Calculated properties

With a learned potential, quasi-harmonic to first order, on a structure that the potential relaxed and DFT didn't, we obtain for Cs2BaBr4 (space group I-42d) an orientationally averaged coefficient of linear thermal expansion α at room temperature from a machine-learned interatomic potential of 36.1 ppm/°C, a thermodynamic Grüneisen parameter at room temperature computed with a machine-learned interatomic potential of 2.07, an αV KT (300 K, ML potential) of 2.23 MPa/K, a linear thermal expansion coefficient along the a axis at room temperature from a machine-learning potential of 24.6 ppm/°C, a linear thermal expansion coefficient along the b axis at room temperature from a machine-learned potential of 24.6 ppm/°C and a coefficient of linear thermal expansion parallel to c at room temperature (machine learning force field) of 59.1 ppm/°C. With a learned potential, quasi-harmonic to first order, on a structure that the potential relaxed and DFT didn't, we obtain for Ga3Mo2Ti3H (space group P6_3/mcm) an orientationally averaged coefficient of linear thermal expansion α at room temperature from a machine-learned interatomic potential of 11.2 ppm/°C, a mean αL (ML potential, 300–1000 K) of 12.3 ppm/°C, a thermodynamic Grüneisen parameter at room temperature computed with a machine-learned interatomic potential of 2.08, an αV KT (300 K, ML potential) of 5.34 MPa/K, a linear thermal expansion coefficient along the a axis at room temperature from a machine-learning potential of 10.4 ppm/°C and a linear thermal expansion coefficient along the b axis at room temperature from a machine-learned potential of 10.4 ppm/°C. Calculations on VCo17O24 (space group P-3m1) with a learned potential, quasi-harmonic to first order, on a structure that the potential relaxed and DFT didn't yield an orientationally averaged coefficient of linear thermal expansion α at room temperature from a machine-learned interatomic potential of 4.3 ppm/°C, a mean αL (ML potential, 300–1000 K) of 5.9 ppm/°C, a thermodynamic Grüneisen parameter at room temperature computed with a machine-learned interatomic potential of 0.92, an αV KT (300 K, ML potential) of 2.81 MPa/K, a linear thermal expansion coefficient along the a axis at room temperature from a machine-learning potential of 4.9 ppm/°C and a linear thermal expansion coefficient along the b axis at room temperature from a machine-learned potential of 4.9 ppm/°C. Calculations on Tl2Sr2O3 (space group I213) with a learned potential, quasi-harmonic to first order, on a structure that the potential relaxed and DFT didn't yield an orientationally averaged coefficient of linear thermal expansion α at room temperature from a machine-learned interatomic potential of 19.8 ppm/°C, a thermodynamic Grüneisen parameter at room temperature computed with a machine-learned interatomic potential of 1.78, an αV KT (300 K, ML potential) of 3.74 MPa/K, a linear thermal expansion coefficient along the a axis at room temperature from a machine-learning potential of 19.8 ppm/°C, a linear thermal expansion coefficient along the b axis at room temperature from a machine-learned potential of 19.8 ppm/°C and a coefficient of linear thermal expansion parallel to c at room temperature (machine learning force field) of 19.8 ppm/°C. Calculations on Sn3Zr3Sc2B (space group P6_3/mcm) with a learned potential, quasi-harmonic to first order, on a structure that the potential relaxed and DFT didn't yield an orientationally averaged coefficient of linear thermal expansion α at room temperature from a machine-learned interatomic potential of 9.2 ppm/°C, a mean αL (ML potential, 300–1000 K) of 9.7 ppm/°C, a thermodynamic Grüneisen parameter at room temperature computed with a machine-learned interatomic potential of 1.54, an αV KT (300 K, ML potential) of 2.90 MPa/K, a linear thermal expansion coefficient along the a axis at room temperature from a machine-learning potential of 7.5 ppm/°C and a linear thermal expansion coefficient along the b axis at room temperature from a machine-learned potential of 7.5 ppm/°C. Calculations on Ga2Tm3Ge3 (space group Cmcm) with a learned potential, quasi-harmonic to first order, on a structure that the potential relaxed and DFT didn't yield an orientationally averaged coefficient of linear thermal expansion α at room temperature from a machine-learned interatomic potential of 13.9 ppm/°C, a mean αL (ML potential, 300–1000 K) of 14.3 ppm/°C, a thermodynamic Grüneisen parameter at room temperature computed with a machine-learned interatomic potential of 1.74, an αV KT (300 K, ML potential) of 3.51 MPa/K, a linear thermal expansion coefficient along the a axis at room temperature from a machine-learning potential of 14.6 ppm/°C and a linear thermal expansion coefficient along the b axis at room temperature from a machine-learned potential of 13.8 ppm/°C. With PET-MAD, quasi-harmonic to first order (on a structure that the potential relaxed and DFT didn't), we obtain for CuLaO2 (space group R-3m) an orientationally averaged coefficient of linear thermal expansion α at room temperature from a machine-learned interatomic potential of 4.0 ppm/°C, a mean αL (ML potential, 300–1000 K) of 5.0 ppm/°C, a thermodynamic Grüneisen parameter at room temperature computed with a machine-learned interatomic potential of 0.63, a linear thermal expansion coefficient along the a axis at room temperature from a machine-learning potential of 5.7 ppm/°C, a linear thermal expansion coefficient along the b axis at room temperature from a machine-learned potential of 5.7 ppm/°C and a coefficient of linear thermal expansion parallel to c at room temperature (machine learning force field) of 0.6 ppm/°C. With PET-OMAD, quasi-harmonic to first order (on a structure that the potential relaxed and DFT didn't), we obtain for BaZr(BO3)2 (space group R-3) an orientationally averaged coefficient of linear thermal expansion α at room temperature from a machine-learned interatomic potential of 10.0 ppm/°C, a thermodynamic Grüneisen parameter at room temperature computed with a machine-learned interatomic potential of 1.06, a linear thermal expansion coefficient along the a axis at room temperature from a machine-learning potential of -5.8 ppm/°C, a linear thermal expansion coefficient along the b axis at room temperature from a machine-learned potential of -5.8 ppm/°C and a coefficient of linear thermal expansion parallel to c at room temperature (machine learning force field) of 41.7 ppm/°C. Calculations on Sn3Nb2Zr3Sc (space group P6_3/mcm) with a learned potential, quasi-harmonic to first order, on a structure that the potential relaxed and DFT didn't yield an orientationally averaged coefficient of linear thermal expansion α at room temperature from a machine-learned interatomic potential of 9.9 ppm/°C, a mean αL (ML potential, 300–1000 K) of 10.2 ppm/°C, a thermodynamic Grüneisen parameter at room temperature computed with a machine-learned interatomic potential of 1.86, an αV KT (300 K, ML potential) of 3.55 MPa/K, a linear thermal expansion coefficient along the a axis at room temperature from a machine-learning potential of 8.8 ppm/°C and a linear thermal expansion coefficient along the b axis at room temperature from a machine-learned potential of 8.8 ppm/°C. With a learned potential, quasi-harmonic to first order, on a structure that the potential relaxed and DFT didn't, we obtain for TlHg3TbBa3 (space group P4mm) an orientationally averaged coefficient of linear thermal expansion α at room temperature from a machine-learned interatomic potential of 15.0 ppm/°C, a mean αL (ML potential, 300–1000 K) of 15.1 ppm/°C, a thermodynamic Grüneisen parameter at room temperature computed with a machine-learned interatomic potential of 1.30, an αV KT (300 K, ML potential) of 1.66 MPa/K, a linear thermal expansion coefficient along the a axis at room temperature from a machine-learning potential of 14.2 ppm/°C and a linear thermal expansion coefficient along the b axis at room temperature from a machine-learned potential of 14.2 ppm/°C. Calculations on Ni2ScTb (space group Fm-3m) with a learned potential, quasi-harmonic to first order, on a structure that the potential relaxed and DFT didn't yield an orientationally averaged coefficient of linear thermal expansion α at room temperature from a machine-learned interatomic potential of 13.2 ppm/°C, a mean αL (ML potential, 300–1000 K) of 13.5 ppm/°C, a thermodynamic Grüneisen parameter at room temperature computed with a machine-learned interatomic potential of 1.66, an αV KT (300 K, ML potential) of 3.80 MPa/K, a linear thermal expansion coefficient along the a axis at room temperature from a machine-learning potential of 13.2 ppm/°C and a linear thermal expansion coefficient along the b axis at room temperature from a machine-learned potential of 13.2 ppm/°C. With a learned potential, quasi-harmonic to first order, on a structure that the potential relaxed and DFT didn't, we obtain for Zn3PdPrCa (space group R3m) an orientationally averaged coefficient of linear thermal expansion α at room temperature from a machine-learned interatomic potential of 19.5 ppm/°C, a thermodynamic Grüneisen parameter at room temperature computed with a machine-learned interatomic potential of 1.98, an αV KT (300 K, ML potential) of 4.04 MPa/K, a linear thermal expansion coefficient along the a axis at room temperature from a machine-learning potential of 18.2 ppm/°C, a linear thermal expansion coefficient along the b axis at room temperature from a machine-learned potential of 18.2 ppm/°C and a coefficient of linear thermal expansion parallel to c at room temperature (machine learning force field) of 22.0 ppm/°C. With a learned potential, quasi-harmonic to first order, on a structure that the potential relaxed and DFT didn't, we obtain for In2S3 (space group Pbcn) an orientationally averaged coefficient of linear thermal expansion α at room temperature from a machine-learned interatomic potential of 9.2 ppm/°C, a mean αL (ML potential, 300–1000 K) of 9.9 ppm/°C, a thermodynamic Grüneisen parameter at room temperature computed with a machine-learned interatomic potential of 1.41, an αV KT (300 K, ML potential) of 2.55 MPa/K, a linear thermal expansion coefficient along the a axis at room temperature from a machine-learning potential of 17.7 ppm/°C and a linear thermal expansion coefficient along the b axis at room temperature from a machine-learned potential of 4.1 ppm/°C. When In2S3 (tetragonal beta, ordered-vacancy defect spinel, I41/amd) is measured, the linear thermal expansion coefficient is 11.7 10⁻⁶/K (in the basal plane, 309 to 704 K, temperature-dependent synchrotron powder XRD). Calculations on GdMgAg2 (space group Fm-3m) with a learned potential, quasi-harmonic to first order, on a structure that the potential relaxed and DFT didn't yield an orientationally averaged coefficient of linear thermal expansion α at room temperature from a machine-learned interatomic potential of 15.1 ppm/°C, a mean αL (ML potential, 300–1000 K) of 15.4 ppm/°C, a thermodynamic Grüneisen parameter at room temperature computed with a machine-learned interatomic potential of 1.65, an αV KT (300 K, ML potential) of 3.13 MPa/K, a linear thermal expansion coefficient along the a axis at room temperature from a machine-learning potential of 15.1 ppm/°C and a linear thermal expansion coefficient along the b axis at room temperature from a machine-learned potential of 15.1 ppm/°C. Calculations on Sm2GeMoO8 (space group I-4m2) with a learned potential, quasi-harmonic to first order, on a structure that the potential relaxed and DFT didn't yield an orientationally averaged coefficient of linear thermal expansion α at room temperature from a machine-learned interatomic potential of 1.7 ppm/°C, a mean αL (ML potential, 300–1000 K) of 2.5 ppm/°C, a thermodynamic Grüneisen parameter at room temperature computed with a machine-learned interatomic potential of 0.29, an αV KT (300 K, ML potential) of 0.65 MPa/K, a linear thermal expansion coefficient along the a axis at room temperature from a machine-learning potential of -1.3 ppm/°C and a linear thermal expansion coefficient along the b axis at room temperature from a machine-learned potential of -1.3 ppm/°C. Calculations on HfTi2W5 (space group I4/mmm) with PET-OMAD, quasi-harmonic to first order (on a structure that the potential relaxed and DFT didn't) yield an orientationally averaged coefficient of linear thermal expansion α at room temperature from a machine-learned interatomic potential of 7.2 ppm/°C, a mean αL (ML potential, 300–1000 K) of 7.5 ppm/°C, a thermodynamic Grüneisen parameter at room temperature computed with a machine-learned interatomic potential of 1.79, a linear thermal expansion coefficient along the a axis at room temperature from a machine-learning potential of 7.8 ppm/°C, a linear thermal expansion coefficient along the b axis at room temperature from a machine-learned potential of 7.8 ppm/°C and a coefficient of linear thermal expansion parallel to c at room temperature (machine learning force field) of 6.1 ppm/°C. With a learned potential, quasi-harmonic to first order, on a structure that the potential relaxed and DFT didn't, we obtain for HoScB4 (space group Pmmm) an orientationally averaged coefficient of linear thermal expansion α at room temperature from a machine-learned interatomic potential of 6.3 ppm/°C, a mean αL (ML potential, 300–1000 K) of 8.1 ppm/°C, a thermodynamic Grüneisen parameter at room temperature computed with a machine-learned interatomic potential of 1.29, an αV KT (300 K, ML potential) of 3.35 MPa/K, a linear thermal expansion coefficient along the a axis at room temperature from a machine-learning potential of 5.3 ppm/°C and a linear thermal expansion coefficient along the b axis at room temperature from a machine-learned potential of 6.3 ppm/°C. Calculations on Tl7Tm (space group Fm-3m) with PET-OMat, quasi-harmonic to first order, on a structure that the potential relaxed and DFT didn't yield an orientationally averaged coefficient of linear thermal expansion α at room temperature from a machine-learned interatomic potential of 32.0 ppm/°C, a thermodynamic Grüneisen parameter at room temperature computed with a machine-learned interatomic potential of 2.15, an αV KT (300 K, ML potential) of 3.05 MPa/K, a linear thermal expansion coefficient along the a axis at room temperature from a machine-learning potential of 32.0 ppm/°C, a linear thermal expansion coefficient along the b axis at room temperature from a machine-learned potential of 32.0 ppm/°C and a coefficient of linear thermal expansion parallel to c at room temperature (machine learning force field) of 32.0 ppm/°C. Calculations on Ga2NiLi (space group Fm-3m) with a learned potential, quasi-harmonic to first order, on a structure that the potential relaxed and DFT didn't yield an orientationally averaged coefficient of linear thermal expansion α at room temperature from a machine-learned interatomic potential of 20.4 ppm/°C, a thermodynamic Grüneisen parameter at room temperature computed with a machine-learned interatomic potential of 1.96, an αV KT (300 K, ML potential) of 5.74 MPa/K, a linear thermal expansion coefficient along the a axis at room temperature from a machine-learning potential of 20.4 ppm/°C, a linear thermal expansion coefficient along the b axis at room temperature from a machine-learned potential of 20.4 ppm/°C and a coefficient of linear thermal expansion parallel to c at room temperature (machine learning force field) of 20.4 ppm/°C. Calculations on TaCsO2Cl2 (space group P-62m) with PET-OMAD, quasi-harmonic to first order (on a structure that the potential relaxed and DFT didn't) yield an orientationally averaged coefficient of linear thermal expansion α at room temperature from a machine-learned interatomic potential of 15.9 ppm/°C, a thermodynamic Grüneisen parameter at room temperature computed with a machine-learned interatomic potential of 0.63, a linear thermal expansion coefficient along the a axis at room temperature from a machine-learning potential of 19.8 ppm/°C, a linear thermal expansion coefficient along the b axis at room temperature from a machine-learned potential of 19.8 ppm/°C and a coefficient of linear thermal expansion parallel to c at room temperature (machine learning force field) of 8.3 ppm/°C. Calculations on manganese dioxide (space group P2/m) with PET-OMat, quasi-harmonic to first order (on a structure that the potential relaxed and DFT didn't) yield an orientationally averaged coefficient of linear thermal expansion α at room temperature from a machine-learned interatomic potential of 5.5 ppm/°C, a mean αL (ML potential, 300–1000 K) of 7.5 ppm/°C and a thermodynamic Grüneisen parameter at room temperature computed with a machine-learned interatomic potential of 0.46. Measurements on MnO2 (P42/mnm) find a linear thermal expansion coefficient of 8.53 10⁻⁶/K (powder, 298 to 673 K, high-temperature in situ X-ray diffraction in air). Calculations on SnPdNiTm (space group F-43m) with a learned potential, quasi-harmonic to first order, on a structure that the potential relaxed and DFT didn't yield an orientationally averaged coefficient of linear thermal expansion α at room temperature from a machine-learned interatomic potential of 19.3 ppm/°C, a thermodynamic Grüneisen parameter at room temperature computed with a machine-learned interatomic potential of 3.13, an αV KT (300 K, ML potential) of 7.26 MPa/K, a linear thermal expansion coefficient along the a axis at room temperature from a machine-learning potential of 19.3 ppm/°C, a linear thermal expansion coefficient along the b axis at room temperature from a machine-learned potential of 19.3 ppm/°C and a coefficient of linear thermal expansion parallel to c at room temperature (machine learning force field) of 19.3 ppm/°C. Calculations on BiAu2Y2 (space group P4_2/mnm) with a learned potential, quasi-harmonic to first order, on a structure that the potential relaxed and DFT didn't yield an orientationally averaged coefficient of linear thermal expansion α at room temperature from a machine-learned interatomic potential of 14.1 ppm/°C, a thermodynamic Grüneisen parameter at room temperature computed with a machine-learned interatomic potential of 2.11, an αV KT (300 K, ML potential) of 3.64 MPa/K, a linear thermal expansion coefficient along the a axis at room temperature from a machine-learning potential of 10.2 ppm/°C, a linear thermal expansion coefficient along the b axis at room temperature from a machine-learned potential of 10.2 ppm/°C and a coefficient of linear thermal expansion parallel to c at room temperature (machine learning force field) of 21.9 ppm/°C. With PET-OMat, quasi-harmonic to first order (on a structure that the potential relaxed and DFT didn't), we obtain for U4LuN5 (space group I4/mmm) an orientationally averaged coefficient of linear thermal expansion α at room temperature from a machine-learned interatomic potential of 6.4 ppm/°C, a mean αL (ML potential, 300–1000 K) of 7.2 ppm/°C, a thermodynamic Grüneisen parameter at room temperature computed with a machine-learned interatomic potential of 1.44, a linear thermal expansion coefficient along the a axis at room temperature from a machine-learning potential of 7.0 ppm/°C, a linear thermal expansion coefficient along the b axis at room temperature from a machine-learned potential of 7.0 ppm/°C and a coefficient of linear thermal expansion parallel to c at room temperature (machine learning force field) of 5.0 ppm/°C. With PET-OMAD, quasi-harmonic to first order (on a structure that the potential relaxed and DFT didn't), we obtain for ScNaSi2O6 pyroxene an orientationally averaged coefficient of linear thermal expansion α at room temperature from a machine-learned interatomic potential of 6.4 ppm/°C, a mean αL (ML potential, 300–1000 K) of 7.9 ppm/°C and a thermodynamic Grüneisen parameter at room temperature computed with a machine-learned interatomic potential of 0.76. Calculations on magnesium fluoride (space group P-31m) with PET-OMAD, quasi-harmonic to first order (on a structure that the potential relaxed and DFT didn't) yield an orientationally averaged coefficient of linear thermal expansion α at room temperature from a machine-learned interatomic potential of 11.0 ppm/°C, a mean αL (ML potential, 300–1000 K) of 13.1 ppm/°C, a linear thermal expansion coefficient along the a axis at room temperature from a machine-learning potential of 12.6 ppm/°C, a linear thermal expansion coefficient along the b axis at room temperature from a machine-learned potential of 12.6 ppm/°C and a coefficient of linear thermal expansion parallel to c at room temperature (machine learning force field) of 7.7 ppm/°C. When MgF2 (rutile, P42/mnm) is measured, the linear thermal expansion coefficient is 11 10⁻⁶/K and the linear thermal expansion coefficient is 9.4 10⁻⁶/K (in the basal plane, 298 K). When MgF2 (sellaite, P42/mnm) is measured, the linear thermal expansion coefficient is 14 10⁻⁶/K (along c, 310 K). Calculations on FeMn2LiO6 (space group R3) with PET-OMat, quasi-harmonic to first order, on a structure that the potential relaxed and DFT didn't yield an orientationally averaged coefficient of linear thermal expansion α at room temperature from a machine-learned interatomic potential of 10.5 ppm/°C, a mean αL (ML potential, 300–1000 K) of 12.8 ppm/°C, a linear thermal expansion coefficient along the a axis at room temperature from a machine-learning potential of 8.5 ppm/°C and a linear thermal expansion coefficient along the b axis at room temperature from a machine-learned potential of 8.5 ppm/°C. With a learned potential, quasi-harmonic to first order, on a structure that the potential relaxed and DFT didn't, we obtain for Pt4CaGe12 (space group Im-3) an orientationally averaged coefficient of linear thermal expansion α at room temperature from a machine-learned interatomic potential of 8.8 ppm/°C, a mean αL (ML potential, 300–1000 K) of 9.2 ppm/°C, a thermodynamic Grüneisen parameter at room temperature computed with a machine-learned interatomic potential of 1.45, an αV KT (300 K, ML potential) of 3.05 MPa/K, a linear thermal expansion coefficient along the a axis at room temperature from a machine-learning potential of 8.8 ppm/°C and a linear thermal expansion coefficient along the b axis at room temperature from a machine-learned potential of 8.8 ppm/°C. Calculations on Li2MnZr2Br12 (space group P-31m) with a learned potential, quasi-harmonic to first order, on a structure that the potential relaxed and DFT didn't yield an orientationally averaged coefficient of linear thermal expansion α at room temperature from a machine-learned interatomic potential of 34.0 ppm/°C, a thermodynamic Grüneisen parameter at room temperature computed with a machine-learned interatomic potential of 1.36, an αV KT (300 K, ML potential) of 1.93 MPa/K, a linear thermal expansion coefficient along the a axis at room temperature from a machine-learning potential of 38.6 ppm/°C, a linear thermal expansion coefficient along the b axis at room temperature from a machine-learned potential of 38.6 ppm/°C and a coefficient of linear thermal expansion parallel to c at room temperature (machine learning force field) of 24.8 ppm/°C. With a learned potential, quasi-harmonic to first order, on a structure that the potential relaxed and DFT didn't, we obtain for La2Rh3Ge4 (space group Cmcm) an orientationally averaged coefficient of linear thermal expansion α at room temperature from a machine-learned interatomic potential of 9.1 ppm/°C, a mean αL (ML potential, 300–1000 K) of 9.5 ppm/°C, a thermodynamic Grüneisen parameter at room temperature computed with a machine-learned interatomic potential of 1.68, an αV KT (300 K, ML potential) of 3.45 MPa/K, a linear thermal expansion coefficient along the a axis at room temperature from a machine-learning potential of 11.7 ppm/°C and a linear thermal expansion coefficient along the b axis at room temperature from a machine-learned potential of 5.7 ppm/°C. Calculations on Pd2TbSiP (space group I4mm) with a learned potential, quasi-harmonic to first order, on a structure that the potential relaxed and DFT didn't yield an orientationally averaged coefficient of linear thermal expansion α at room temperature from a machine-learned interatomic potential of 11.9 ppm/°C, a mean αL (ML potential, 300–1000 K) of 12.6 ppm/°C, a thermodynamic Grüneisen parameter at room temperature computed with a machine-learned interatomic potential of 2.24, an αV KT (300 K, ML potential) of 5.19 MPa/K, a linear thermal expansion coefficient along the a axis at room temperature from a machine-learning potential of 13.4 ppm/°C and a linear thermal expansion coefficient along the b axis at room temperature from a machine-learned potential of 13.4 ppm/°C. With a learned potential, quasi-harmonic to first order, on a structure that the potential relaxed and DFT didn't, we obtain for W2Te3O15 (space group R-3c) an orientationally averaged coefficient of linear thermal expansion α at room temperature from a machine-learned interatomic potential of 6.9 ppm/°C, a mean αL (ML potential, 300–1000 K) of 8.5 ppm/°C, a thermodynamic Grüneisen parameter at room temperature computed with a machine-learned interatomic potential of 0.67, an αV KT (300 K, ML potential) of 1.70 MPa/K, a linear thermal expansion coefficient along the a axis at room temperature from a machine-learning potential of 9.5 ppm/°C and a linear thermal expansion coefficient along the b axis at room temperature from a machine-learned potential of 9.5 ppm/°C.